Simulation summary

We ran r2SCAN meta-GGA on Sc$_{2}$Mo$_{4}$Al$_{3}$C$_{3}$ i-MAX phase and found that its formation energy relative to the convex hull is 0.0 meV atom⁻¹, its cohesion energy is 5.81 eV per atom, its Fermi-level density of states is 0.60 per eV per atom, its unrenormalised electronic heat capacity coefficient is 16.8 mJ/(mol K²) and its calculated density is 5.76 g/cm3.
We ran PBEsol+DMFT on Co$_{3}$PdNi$_{4}$ (C2/m, monoclinic) (at 2.5 GPa) and found that its electronic specific heat coefficient is 172.80 mJ/(mol K²).
In the lab, Ga2O3 (R-3c) shows a linear thermal expansion coefficient of 9.347 10⁻⁶/K (along c, 273 K, constant). In the lab, Ga2O3 (C2/m) shows a heat capacity of 91.8 J/(mol K) (298 K). In the lab, Ga2O3 (β, monoclinic, C2/m) shows a standard entropy of 85 J/(mol K). When corundum-type Ga$_{2}$O$_{3}$ is calculated with PET-OMAD-S (machine-learned potential), the linear CTE α$_{avg}$ (300 K) is 7.345 ppm/K, the Grüneisen coefficient at a temperature of 300 K is 1.434, the heat capacity at room temperature under constant pressure is 95.35 J/(mol K) and the absolute entropy at 298.15 K is 85.00 J/(mol K).
We ran r²SCAN+rVV10 on Sc4Bi3Sb (P2/c) and found that its formation energy relative to the convex hull is 7 meV atom⁻¹, its cohesion energy is 4.34 eV per atom, its Fermi-level density of states is 0.15 per eV per atom, its unrenormalised electronic heat capacity coefficient is 2.88 mJ/(mol K²), its calculated density is 7.31 g/cm3 and its ΔE$_{f}$ with SOC is -0.911 eV per atom.
When CaMo$_{3}$(BO$_{3}$)$_{4}$ (C2, monoclinic) is calculated with r²SCAN+U, the vibrational contribution to the entropy at 50 K is 14 J/(mol K), the vibrational contribution to the entropy at 100 K is 66 J/(mol K), the vibrational contribution to the entropy at 200 K is 192 J/(mol K), the vibrational contribution to the entropy at 298 K is 302 J/(mol K), the vibrational contribution to the entropy at 600 K is 564 J/(mol K) and the vibrational contribution to the entropy at 1000 K is 792 J/(mol K).
When Ag3Sn with Fe on 4 of 18 Ag sites is calculated with r2SCAN meta-GGA (remark: it fails the test of stability), the reaction volume change ΔV/V$_{0}$ (elements → compound) is -4.99 %, the formation energy (E$_{form}$) is 0.0990 eV/atom and the energy with respect to the most stable combination of other phases is 0.11 eV/atom.
When Sr$_{2}$Ag$_{4}$AuGa$_{3}$ (P-4m2, tetragonal) is calculated with r2SCAN meta-GGA, the formation energy relative to the convex hull is 90 meV atom⁻¹, the cohesion energy is 3.01 eV per atom, the Fermi-level density of states is 0.43 per eV per atom, the unrenormalised electronic heat capacity coefficient is 10.2 mJ/(mol K²), the calculated density is 7.58 g/cm3 and the ΔE$_{f}$ with SOC is -0.313 eV per atom.
We ran PET-OMAD-S (machine-learned potential) on Al3NPAs (Imm2) and found that its lowest zone-center optical phonon frequency (negative if imaginary) is 99.88 cm⁻¹, its linear CTE α$_{avg}$ (300 K) is 6.966 ppm/K, its Grüneisen coefficient at a temperature of 300 K is 1.053, its heat capacity at room temperature under constant pressure is 122.52 J/(mol K) and its absolute entropy at 298.15 K is 127.50 J/(mol K).
We ran harmonic phonons (r²SCAN+U, with PBEsol+U's Born charges) on Al2VO5 (Cmcm) and found that its r2SCAN+U top-to-bottom frequency ratio of the first phonon gap (1 if gapless) is 1, its zero-point energy (r2SCAN+U) is 84.3 meV atom⁻¹, its lattice vibrational entropy at 298 K from r²SCAN+U harmonic phonons is 109.6 J/(mol K) and its harmonic lattice specific heat at T = 298 K at the r²SCAN+U level is 135.2 J/(mol K).
We ran r2SCAN meta-GGA on BaCa$_{5}$Au$_{6}$ (P2/m, monoclinic) and found that its formation energy relative to the convex hull is 61 meV atom⁻¹, its cohesion energy is 3.53 eV per atom, its Fermi-level density of states is 0.62 per eV per atom, its unrenormalised electronic heat capacity coefficient is 17.5 mJ/(mol K²), its calculated density is 8.47 g/cm3 and its ΔE$_{f}$ with SOC is -0.783 eV per atom.
We ran r2SCAN meta-GGA on SrPdGa$_{2}$ (Cmcm, orthorhombic) and found that its formation energy relative to the convex hull is 41 meV atom⁻¹, its cohesion energy is 3.56 eV per atom, its Fermi-level density of states is 0.45 per eV per atom, its unrenormalised electronic heat capacity coefficient is 4.28 mJ/(mol K²) and its calculated density is 6.36 g/cm3.
We ran r2SCAN meta-GGA on Mg$_{2}$HfIn$_{3}$ (Cmmm, orthorhombic) and found that its formation energy relative to the convex hull is 8 meV atom⁻¹, its cohesion energy is 3.02 eV per atom, its Fermi-level density of states is 0.31 per eV per atom, its unrenormalised electronic heat capacity coefficient is 4.38 mJ/(mol K²), its calculated density is 7.36 g/cm3 and its ΔE$_{f}$ with SOC is -0.193 eV per atom.
We ran r2SCAN meta-GGA on Ti$_{2}$NiZn (P4/mmm, tetragonal) and found that its formation energy relative to the convex hull is 43 meV atom⁻¹, its cohesion energy is 4.16 eV per atom, its Fermi-level density of states is 0.48 per eV per atom, its unrenormalised electronic heat capacity coefficient is 4.48 mJ/(mol K²) and its calculated density is 6.31 g/cm3.
We ran r2SCAN meta-GGA on Ni$_{5}$RuPt$_{6}$ (Immm, orthorhombic) and found that its formation energy relative to the convex hull is 31 meV atom⁻¹, its cohesion energy is 5.39 eV per atom, its Fermi-level density of states is 0.94 per eV per atom, its unrenormalised electronic heat capacity coefficient is 26.6 mJ/(mol K²), its calculated density is 16.16 g/cm3 and its ΔE$_{f}$ with SOC is -0.082 eV per atom.
We ran PBEsol+DMFT on HfFe4Zr (F-43m) (+2% uniaxial strain along [001], other dimensions held) and found that its electronic specific heat coefficient is 56.172 mJ/(mol K²).
When Sr3U2PuN6 (C2/m) is calculated with r2SCAN meta-GGA, the formation energy relative to the convex hull is 17 meV atom⁻¹, the cohesion energy is 5.44 eV per atom, the Fermi-level density of states is 0.40 per eV per atom, the unrenormalised electronic heat capacity coefficient is 11.3 mJ/(mol K²), the calculated density is 8.90 g/cm3 and the ΔE$_{f}$ with SOC is -1.442 eV per atom.
When SrPtBi$_{2}$ (Cmmm, orthorhombic) is calculated with r²SCAN+rVV10, the formation energy relative to the convex hull is 41 meV atom⁻¹, the cohesion energy is 3.94 eV per atom, the Fermi-level density of states is 0.17 per eV per atom, the unrenormalised electronic heat capacity coefficient is 1.64 mJ/(mol K²), the calculated density is 9.95 g/cm3 and the ΔE$_{f}$ with SOC is -0.590 eV per atom.
When Sr$_{2}$GaSn$_{3}$ (Pmm2, orthorhombic) is calculated with r2SCAN meta-GGA, the formation energy relative to the convex hull is 111 meV atom⁻¹, the cohesion energy is 3.21 eV per atom, the Fermi-level density of states is 0.37 per eV per atom, the unrenormalised electronic heat capacity coefficient is 5.28 mJ/(mol K²), the calculated density is 5.30 g/cm3 and the ΔE$_{f}$ with SOC is -0.509 eV per atom.
When CoPd$_{2}$NiSi$_{4}$ (Pm, monoclinic) is calculated with PBEsol+DMFT, the electronic specific heat coefficient is 5.640 mJ/(mol K²).
We ran r2SCAN meta-GGA on Hf$_{4}$NiRh (I422, tetragonal) and found that its formation energy relative to the convex hull is 35 meV atom⁻¹, its cohesion energy is 6.38 eV per atom, its Fermi-level density of states is 1.32 per eV per atom, its unrenormalised electronic heat capacity coefficient is 18.66 mJ/(mol K²), its calculated density is 13.11 g/cm3 and its ΔE$_{f}$ with SOC is -0.460 eV per atom.
We ran r²SCAN, harmonic, at constant volume on Zn4H2SCl4 (Cmc21) and found that its r²SCAN-calculated harmonic lattice heat capacity C$_{v}$ at 298 K is 222 J/(mol K).
We ran PBEsol+DMFT on Co$_{4}$Cu$_{3}$ (I4/mmm, tetragonal) (-2% uniaxial strain along [100]) and found that its electronic specific heat coefficient is 88.97 mJ/(mol K²).
We ran r²SCAN+rVV10 on glassy (SiO$_{2}$)$_{0.54}$(B$_{2}$O$_{3}$)$_{0.248}$(Y$_{2}$O$_{3}$)$_{0.212}$ (remark: a learned potential made the glass) and found that its phonon entropy S$_{ph}$ (T = 300 K) is 1.84 k_B per atom and its zero-point energy is 101 meV atom⁻¹.
When glassy Hf$_{0.72}$Si$_{0.28}$O$_{0.8}$N$_{0.8}$ is calculated with r²SCAN+rVV10 (remark: a learned potential made the glass), the phonon entropy S$_{ph}$ (T = 300 K) is 2.21 k_B per atom and the zero-point energy is 79.0 meV atom⁻¹.